{"compound": "B2 MgAg", "space_group": "Pm-3m", "system": "at 10 GPa", "method": "PBEsol", "unit-cell parameter a [Å]": 3.168, "density [g/cc]": 6.901, "average nearest-neighbour interatomic distance [Å]": 2.744, "distance from silver to the closest atom in its first coordination shell [Å]": 2.744, "longest Ag bond length in the first coordination shell [Å]": 2.744, "(V − V0)/V0 [%]": -10.20, "measured": "MgAg (beta', Pm-3m) at ambient pressure: density = 6.111 g/cm³ (single crystal, 77 K); MgAg (B2, Pm-3m) at ambient pressure: a = 3.32 Å"}
{"compound": "bcc barium", "system": "at a pressure of 3 GPa", "method": "PBEsol", "unit-cell parameter a [Å]": 4.514, "density [g/cc]": 4.960, "average nearest-neighbour interatomic distance [Å]": 3.909, "distance from barium to the closest atom in its first coordination shell [Å]": 3.909, "longest Ba bond length in the first coordination shell [Å]": 3.909, "(V − V0)/V0 [%]": -20.80, "measured": "Ba (bcc, Im-3m) at ambient pressure: a = 5.02 Å (298 K), density = 3.62 g/cm³ (293 K)"}
{"compound": "CdCl2", "space_group": "R-3m", "system": "at 6 GPa", "method": "PBE+D3(BJ)", "unit-cell parameter a [Å]": 3.722, "c lattice constant [Å]": 16.09, "density [g/cc]": 4.730, "average nearest-neighbour interatomic distance [Å]": 2.595, "distance from chlorine to the closest atom in its first coordination shell [Å]": 2.595, "longest Cl bond length in the first coordination shell [Å]": 2.595, "measured": "CdCl2 (R-3m) at ambient pressure: density = 4.047 g/cm³ (298 K, specific gravity); CdCl2 (hexagonal, R-3m) at ambient pressure: a = 3.854, c = 17.46 Å"}
{"compound": "TiCu2Al", "space_group": "Fm-3m", "system": "at 16 GPa", "method": "PBEsol", "unit-cell parameter a [Å]": 5.786, "density [g/cc]": 6.925, "average nearest-neighbour interatomic distance [Å]": 2.505, "distance from copper to the closest atom in its first coordination shell [Å]": 2.505, "longest Cu bond length in the first coordination shell [Å]": 2.505, "(V − V0)/V0 [%]": -8.514, "measured": "TiCu2Al (Fm-3m) at ambient pressure: a = 6.024 Å"}
{"compound": "akimotoite (MgSiO3)", "space_group": "R-3", "system": "at 6 GPa", "method": "PBEsol", "unit-cell parameter a [Å]": 4.710, "c lattice constant [Å]": 13.41, "density [g/cc]": 3.881, "average nearest-neighbour interatomic distance [Å]": 1.803, "distance from magnesium to the closest atom in its first coordination shell [Å]": 1.975, "longest Mg bond length in the first coordination shell [Å]": 2.141, "measured": "MgSiO3 (ilmenite type, R-3) at ambient pressure: a = 4.728, c = 13.559 Å, density = 3.81 g/cm³ (from unit cell)"}
{"compound": "cubic SnPd₂Li", "space_group": "No. 225", "method": "PBEsol", "unit-cell parameter a [Å]": 6.252, "density [g/cc]": 9.201, "average nearest-neighbour interatomic distance [Å]": 2.707, "measured": "a = 6.264 Å (Heusler L21, 300 K, powder XRD)"}
{"compound": "berndtite (tin disulfide)", "space_group": "No. 164", "method": "PBE+D3(BJ)", "unit-cell parameter a [Å]": 3.668, "c lattice constant [Å]": 5.780, "density [g/cc]": 4.508, "average nearest-neighbour interatomic distance [Å]": 2.582, "distance from tin to the closest atom in its first coordination shell [Å]": 2.582, "longest Sn bond length in the first coordination shell [Å]": 2.582, "measured": "a = 3.639, c = 5.884 Å (CdI2 type), density = 4.5 g/cm³ (hexagonal)"}
{"compound": "Ga3P2As", "space_group": "Imm2", "system": "+2.4% uniaxial strain along [001]", "method": "PBE", "unit-cell parameter a [Å]": 3.921, "cell length b [Å]": 11.76, "c lattice constant [Å]": 5.716, "density [g/cc]": 4.359, "average nearest-neighbour interatomic distance [Å]": 2.407, "distance from phosphorus to the closest atom in its first coordination shell [Å]": 2.395}
{"compound": "monoclinic SnGd₂Ge₆", "space_group": "No. 12", "method": "PBE+U", "unit-cell parameter a [Å]": 8.976, "cell length b [Å]": 8.947, "c lattice constant [Å]": 10.50, "interaxial angle β in the conventional cell [deg]": 103.5}
{"compound": "cubic gold(I) sulfide", "space_group": "No. 224", "method": "r2SCAN", "unit-cell parameter a [Å]": 5.276, "density [g/cc]": 9.632, "average nearest-neighbour interatomic distance [Å]": 2.285, "distance from gold to the closest atom in its first coordination shell [Å]": 2.285, "longest Au bond length in the first coordination shell [Å]": 2.285, "measured": "a = 5.021 Å (diffraction), density = 11 g/cm³ (cubic, 298 K)"}
{"compound": "InN", "space_group": "F-43m", "method": "PBEsol", "unit-cell parameter a [Å]": 4.989, "density [g/cc]": 6.891, "average nearest-neighbour interatomic distance [Å]": 2.160, "average bond length from N to its 4 closest atoms [Å]": 2.160, "measured": "a = 4.98 Å (3C, 298 K), density = 6.97 g/cm³ (cubic, X-ray)"}
{"compound": "2H-WSe2", "space_group": "P63/mmc", "system": "-1.5% biaxial strain in the (0001) plane", "method": "PBE+D3(BJ)", "unit-cell parameter a [Å]": 3.232, "c lattice constant [Å]": 12.87, "density [g/cc]": 9.755, "average nearest-neighbour interatomic distance [Å]": 2.528, "distance from selenium to the closest atom in its first coordination shell [Å]": 2.528, "longest Se bond length in the first coordination shell [Å]": 2.528, "measured": "unstrained WSe2 (2H hexagonal, P63/mmc): a = 3.287, c = 12.983 Å (powder, 300 K, synchrotron XRD); unstrained WSe2 (hexagonal, P63/mmc): density = 9 g/cm³"}
{"compound": "monoclinic ordered AlP₀.₃₇₅As₀.₆₂₅", "space_group": "No. 8", "method": "PBE", "unit-cell parameter a [Å]": 26.20, "cell length b [Å]": 3.997, "c lattice constant [Å]": 6.917}
{"compound": "trigonal Zn₄CdMgO₆", "space_group": "No. 156", "method": "PBE", "unit-cell parameter a [Å]": 3.331, "c lattice constant [Å]": 16.32}
{"compound": "tetragonal HfSiC₂", "space_group": "No. 115", "system": "(001) plane strained biaxially by -0.75%", "method": "r2SCAN", "unit-cell parameter a [Å]": 3.275, "c lattice constant [Å]": 4.824, "density [g/cc]": 7.402, "average nearest-neighbour interatomic distance [Å]": 1.989, "distance from silicon to the closest atom in its first coordination shell [Å]": 1.941, "longest Si bond length in the first coordination shell [Å]": 1.941}
{"compound": "rhombohedral magnesium germanium nitride", "space_group": "No. 166", "system": "+0.8% [0001] uniaxial strain", "method": "PBEsol", "unit-cell parameter a [Å]": 2.963, "c lattice constant [Å]": 15.04, "density [g/cc]": 5.442, "average nearest-neighbour interatomic distance [Å]": 2.083, "distance from nitrogen to the closest atom in its first coordination shell [Å]": 2.042, "longest N bond length in the first coordination shell [Å]": 2.205, "measured": "unstrained MgGeN2 (Pna21): density = 4.41 g/cm³ (X-ray density, X-ray powder diffraction)"}